Computed values

PBEsol on HSE06 bands with spin–orbit coupling run on BeZnSeTe (P3m1), -1% biaxial strain in the (0001) plane finished: spherically averaged electron mobility μ_n (300 K) = 844.1 cm² V⁻¹ s⁻¹, average in-plane electron mobility at room temperature (strain plane) = 818.2 cm² V⁻¹ s⁻¹, electron mobility μ_e normal to the strain plane at room temperature = 896.0 cm² V⁻¹ s⁻¹, orientation-averaged mobility of holes at room temperature = 236.5 cm² V⁻¹ s⁻¹, average hole mobility in the strained plane at room temperature = 306.3 cm² V⁻¹ s⁻¹, p-type carrier mobility at room temperature, perpendicular to the plane of applied strain = 96.92 cm² V⁻¹ s⁻¹
PBEsol run on rock-salt lanthanum monosulfide, (001) in-plane biaxial strain of -0.8% finished: ab-plane ρ × λ = 10.69 10⁻¹⁶ Ω m², ρλ along the c-axis = 11.10 10⁻¹⁶ Ω m², strain-induced change in total energy = 2.422 meV/atom, direction-averaged in-plane stress σ_ip (positive for tension) = -2.039 GPa
PBEsol run on BaSnTe2 (R-3m), temperature: 600, carriers: holes, doping: 19 finished: calculated E_g^SOC = 1.04 eV
PBE run on InCu2Sn (P-6m2) finished: density of states N(E) averaged over approximately E_F ± 0.2 eV = 0.357 states/eV per atom, Fermi velocity averaged over the Fermi surface = 10.42 10⁵ m/s
PET-OMAD-S (machine-learned potential) run on rock-salt rubidium iodide finished: volume per atom = 48.5 Å3/atom [measured: volume 49.47 Å³/atom (diffraction)]
PBEsol run on SrMgHg2 (Fm-3m) finished: ΔH_f = -0.45 eV/atom
PBE run on Ni2InSb (Pmn2_1), uniaxially strained by -1% along [100] finished: density of states N(E) averaged over approximately E_F ± 0.2 eV = 0.364 states/eV per atom, strain-induced change in total energy = 0.317 meV/atom, stress along the uniaxial loading direction (positive for tension) = -0.477 GPa
r2SCAN run on silver aluminum sulfide (P3m1), uniaxially strained by -0.75% along [0001] finished: calculated electronic band gap = 2.40 eV [measured: unstrained AgAlS2 (chalcopyrite, I-42d): band gap 3.13 eV]
r²SCAN+rVV10 run on calcium iodide (Fd-3m) finished: volume per atom = 40.9 Å3/atom
r2SCAN run on MgMnCu2P2 (Pmn2_1) finished: site magnetic moment (max.) = 4.00 Bohr magnetons, saturation magnetic polarisation J_s = 0.00 T, energy change from FM to the most stable non-FM ordering = -132 meV per magnetic atom
r2SCAN run on CaAu12Pb3Bi2 (Imm2), (031) surface (remark: perhaps lowered by a distortion) finished: E_surf = 0.70 J m⁻²
PBE run on indium oxide (Pbcn), +2.25% shear, axes [010] and [100] finished: electron band mass = 0.12 m₀ [measured: unstrained In2O3 (Ia-3): electron mass 0.3 m_e (crystalline)]
PBEsol run on D022 NbPd3 finished: electron-phonon resistivity at 300 K = 12.6 micro-ohm cm
r2SCAN run on LiSrSnGe (Cmcm) finished: volume per atom = 24.2 Å3/atom
LDA run on ZrTiSi2 (Pmn21), (100) surface, 7.4 Å film (remark: doubtful: it includes the strain energy of another functional's geometry) finished: E_surf = 2.18 J m⁻²
PBE run on Hf2NbV6 (I4_1/amd) finished: magnetization M = 0.00 μB per atom
r2SCAN run on ScCo3B2 (P6/mmm) finished: volume per atom = 10.1 Å3/atom [measured: volume 10.23 Å³/atom (diffraction)]
PBE run on MnS3 (Pnma) finished: volumetric mass density = 3.86 g/cm3, E_compound − E_competing phases = 222 meV/atom, cohesive energy (E_coh) = 3.48 eV/atom, density of states at the Fermi level = 0.38 per eV per atom
HSE06 run on rubidium lead bromide (P-1) finished: calculated minimum direct band gap = 4.24 eV
PBE-D4 run on CHA-SiO2 (2 CF2 bridges) finished: relative static permittivity ε_r(0) = 3.01, H2O binding energy = 41.6 kJ/mol, density (calc.) = 1.60 g/cm3
r2SCAN run on HfTaN2 (P6_3/mmc) finished: bulk modulus K = 316 GPa
PBE run on NbRuCo2 (P4/mmm) finished: ΔH_f = -0.16 eV/atom
GFN1-xTB (tight binding) run on ordered Ga0.75Al0.25As (R3m) finished: volume per atom = 23.4 Å3/atom
PBEsol run on AlB2-type titanium diboride finished: bulk modulus K = 266 GPa [measured: bulk modulus 244 GPa]